Calculated properties

- ordered Cs2Te1.5S1.5 (210) (space group P21): r2SCAN+rVV10 E_surf 0.3 J/m2
- Al3Ru4B2 (space group P4/mmm), dilute Hf dopant: r2SCAN (remark: it replaces Al) dissolution enthalpy under solute-saturated conditions 0.51 eV, ΔV 6.8 Å³ per solute atom
- Rb4TlAc3O8 (space group R-3m): r2SCAN energy above the convex hull 52 meV/atom, cohesive energy per atom 4.69 eV atom⁻¹, crystal density 6.92 g/cm³, formation energy with SOC -2.282 eV atom⁻¹
- MgCa2AsP (space group Cmc21): r2SCAN shifted to the HSE06 gap calculated optical absorption onset relative to Eg 0.44 eV, lowest photon energy with direct absorption coefficient α_dir ≥ 10 μm⁻¹ 2.95 eV, direct-transition absorption coefficient α(589 nm) 0.00 per μm, theoretical maximum power conversion efficiency of a 0.5 μm thick solar cell from direct absorption 11.6 %
- PbTe (110)/cubic Pr2O3 (110): r2SCAN+rVV10 with HSE06 band edges (remark: 4f levels left out) hole barrier from PbTe into Pr2O3 2.11 eV, electron barrier from Pr2O3 into PbTe -2.55 eV
- CuPt-ordered Ga0.5Al0.5As (space group R3m): r2SCAN rms atomic displacement of gallium per Cartesian direction at 298 K 0.091 Å, rms atomic displacement of aluminum per Cartesian direction at 298 K 0.090 Å, rms atomic displacement of arsenic per Cartesian direction at 298 K 0.084 Å
- Er3HoTl4S8 (space group R-3m): r2SCAN+rVV10 (remark: 4f levels left out) energy above the convex hull 0.0 meV/atom, crystal density 7.17 g/cm³, formation energy with SOC -1.704 eV atom⁻¹
- Ti2PbO5 (space group Pmmn): HSE06 calculated minimum direct band gap 4.24 eV, crystal density 5.60 g/cm³, energy relative to competing phases 22 meV/atom
- amorphous SiC9 (ρ = 3.299 g/cm³): r2SCAN+rVV10 (remark: a learned potential made the glass; the glass is under strong stress; this method failed its lab check; its conductivities tend to be low) Allen–Feldman thermal conductivity κAF at T = 100 K 0.397 W/m·K, Allen–Feldman thermal conductivity κAF at T = 150 K 0.751 W/m·K, Allen–Feldman thermal conductivity κAF at T = 200 K 1.11 W/m·K, Allen–Feldman thermal conductivity κAF at T = 250 K 1.45 W/m·K, Allen–Feldman thermal conductivity κAF at T = 400 K 2.17 W/m·K, Allen–Feldman thermal conductivity κAF at T = 500 K 2.45 W/m·K
- Al4CaO7 (space group C2/c): HSE06 lattice parameter along the a axis 12.87 Å, unit cell dimension b 8.886 Å, unit-cell parameter c 5.446 Å [expt.: a = 12.886, b = 8.883, c = 5.442 Å (295 K, powder X-ray diffraction, on the paper's own axes)]
- GaAg2BaF8 (space group P-1): r2SCAN elastic modulus c24 -10.2 GPa, elastic modulus c25 3.7 GPa, elastic modulus c26 -14.9 GPa, elastic modulus c34 -17.5 GPa, elastic modulus c35 -11.8 GPa, elastic modulus c36 -6.7 GPa
- CuDy3SiS7 (space group P63): r2SCAN bulk-to-shear modulus ratio 1.94, longitudinal sound velocity vL 4.79 km/s, S-wave velocity VS 2.65 km/s, average acoustic velocity 2.95 km/s, Debye temperature TD 324 K, lower limit of lattice thermal conductivity 0.76 W/m·K
- Pd4Mg3Si (space group P4/mmm): r2SCAN bulk modulus K 114 GPa
- WC (10-11) with a MoB2 (10-14) overlayer: r2SCAN+rVV10 interfacial work of separation 4.92 J/m2, shortest interatomic distance across the interface 2.18 Å, CPD 0.703 eV
- Ca3TeS2 (space group P-3m1): r2SCAN+rVV10 specific heat cv at 298 K 0.450 J g⁻¹ K⁻¹
- RhZrSi (space group P21/m): r2SCAN formation energy -1.1 eV atom⁻¹
- Sc3LaS6 (space group Imm2): SCAN hole eff. mass (directional harmonic avg.) 0.628 m₀
- Cs2Pb2(CO3)TeF2 (space group P-6m2): HSE06 calculated VBM–CBM gap 1.9 eV
- AlAu3Sr2 (space group Fmmm): r2SCAN PDOS(EF) of strontium 4d orbitals per eV per atom of Sr 0.52, PDOS(EF) of gold 5d orbitals per eV per atom of Au 0.078, PDOS(EF) of aluminum 3p orbitals per eV per atom of Al 1.19
- Ti2WFe (space group P4/mmm): r2SCAN ħω_p (intraband, unscreened) 4.91 eV, lowest bare plasma energy over all polarisations 2.81 eV, lowest bulk plasmon energy 14.53 eV, plasmonic figure of merit −ε′/ε″ at 633 nm 0.07, opaque-surface solar absorptance α_sol 37 %, daylight transmission at 10 nm thickness 24 %
- BiY3O7 (space group Cmcm), T = 300 K: r2SCAN κL along a 2.6 W/m·K, phonon thermal conductivity along b 2.1 W/m·K, κ_lat (c axis) 3.3 W/m·K
- LiSO3F (space group C2/m): r2SCAN+rVV10 electron occupation of the 3p subshell per sulfur atom 1.3, DOS-weighted average of E − E_VBM over occupied S 3p states -5.94 eV, electron occupation of the 2p subshell per oxygen atom 4.9, DOS-weighted average of E − E_VBM over occupied O 2p states -2.60 eV, electron occupation of the 2p subshell per fluorine atom 5.4, DOS-weighted average of E − E_VBM over occupied F 2p states -4.68 eV
- Cu2Cd3Ca2 (space group C2/m), ε_biax = +0.8% in the (001) plane: BLYP calculated VBM–CBM gap 0.0 eV
- BrI (space group Cmcm), Cmc2₁ starting structure: rev-vdW-DF2 (remark: doubtful) mean atomic volume 37 Å³ per atom
- marcasite-type FeP2, C substituting for P, at the chemical potential limit most favorable to the defect: r2SCAN with HSE06 band edges (remark: further charges may be stable) ΔEf(q = +2) with the Fermi energy at the VBM 1.79 eV, ΔEf(q = +1) with the Fermi energy at the VBM 2.56 eV, ΔEf(q = 0) with the Fermi energy at the VBM 3.33 eV, ΔEf(q = -1) with the Fermi energy at the VBM 4.29 eV
- Nb2ZrIn2S6 (space group R32): r2SCAN+rVV10 mean atomic volume 22 Å³ per atom
- TaOBr3 (space group C2/m), at 300 K: r2SCAN+rVV10 median free path of the heat carriers 11 nm, median speed of heat-carrying phonons 4.8 km/s, τ_median of heat-conducting phonons 2.6 ps
- spinel Si3N4: PBEsol formation energy -1.1 eV atom⁻¹ [expt.: formation enthalpy = -776 kJ/mol, or -1.149 eV/atom (powder, oxide melt drop solution calorimetry)]
- Fe3CdCs2F12 (space group C2/m): HSE06 calculated VBM–CBM gap 1.3 eV
- Mn3Pt (space group Pm-3m): AM05 net magnetic moment μ 0.4 μ_B/atom
- Mn5SnO12 (space group C2/m): r2SCAN+U+rVV10 bulk modulus K 79 GPa
- half-Heusler BiPtYb: r2SCAN+rVV10 electron occupation of the 5d subshell per ytterbium atom 1.9, electron occupation of the 4f subshell per ytterbium atom 13.5, DOS-weighted average of E − EF over occupied Yb 4f states -0.61 eV, electron occupation of the 5d subshell per platinum atom 9.1, DOS-weighted average of E − EF over occupied Pt 5d states -3.02 eV, electron occupation of the 6s subshell per bismuth atom 1.5